Cd4ZnS5, (010)-oriented slab, approx. thickness: 10 Å, orientation: {110} (parent cubic basis), substitution: Se for outermost S / TASK / theoretical lowest direct band-gap energy E_dir: 2.713 eV
SnPbSeTe (Pmn21, No. 31) / PBEsol0 / theoretical lowest direct band-gap energy E_dir: 1.447 eV
Ga4CO4 (I-4, No. 82), +0.5% axial strain in the [110] direction / TASK / theoretical lowest direct band-gap energy E_dir: 3.595 eV
MgO2 (Pa-3, No. 205), -1% (001) biaxial strain / DFT-LDA / theoretical lowest direct band-gap energy E_dir: 4.195 eV; vs experimental value: MgO2 (Pa-3): optical gap = 4.41 eV (nanostructure, UV-Vis absorption)